Q: What does DFT-r2SCAN give for MgMnAu5Zn3 (R3m)?
A: The volumetric mass density is 12.22 g cm⁻³, the decomposition energy ΔE_d (compound minus competing phases) is 23 meV/atom, the cohesive energy is 2.96 eV atom⁻¹ and the DOS at the Fermi level is 0.27 per eV per atom.

Q: What does DFT (LDA) give for InAl2SbAs2(100) (Imm2) (film 8.4 angstroms in thickness)?
A: The conduction band minimum below the vacuum level is 4.21 eV.

Q: What does HSE06+D3 give for CuAlS2 (Pmc21)?
A: The volume is 17.9 Å³/atom.
As measured, CuAlS2 (I-42d) has a volume of 18.57 Å³/atom (diffraction).

Task: estimate the DFT-r2SCAN result for Cs2RbNpO5 (Cmcm).
Answer: volume 21.5 Å³/atom

Task: estimate the DFT (LDA) result for a 2D slab of C (parallel bilayer, C-on-C stacking).
Answer: bilayer binding energy 0.090 J m-2

Q: What does DFT-HSE06 give for Cu2SiSe3 (Cc)?
A: The theoretical direct gap E_g^dir is 1.45 eV.

Task: estimate the DFT-HSE06 result for a 2D slab of CdCl2 (2L, θ = 0°, Cl aligned over a deeper Cl atom).
Answer: theoretical energy gap 5.17 eV

Q: What does DFT-r2SCAN give for NaFe(SeO4)2 (C2/m)?
A: The theoretical direct gap E_g^dir is 1.90 eV.

Q: What does DFT-r2SCAN give for Mg4Mn5(AsO4)6 (P21/c)?
A: The largest site-resolved magnetic moment is 4.23 Bohr magnetons, the magnetization is 0.00 T and the E(lowest non-FM order) − E(FM) is -14 meV per magnetic atom.

Task: estimate the DFT-r2SCAN result for low-temperature monoclinic BiPO4.
Answer: static dielectric constant κ 46.1

Q: What does r2SCAN+rVV10 give for K2PdBi (Cmcm) (remark: the magnetic order is undecided)?
A: The magnetic moment per atom is 0.10 Bohr magnetons per atom.

Task: estimate the DFT-r2SCAN result for α-GeTe (R3m).
Answer: theoretical Kane energy E_P of the lowest direct interband transition 4.61 eV and theoretical blueshift of the optical absorption onset from the electronic band gap 0.21 eV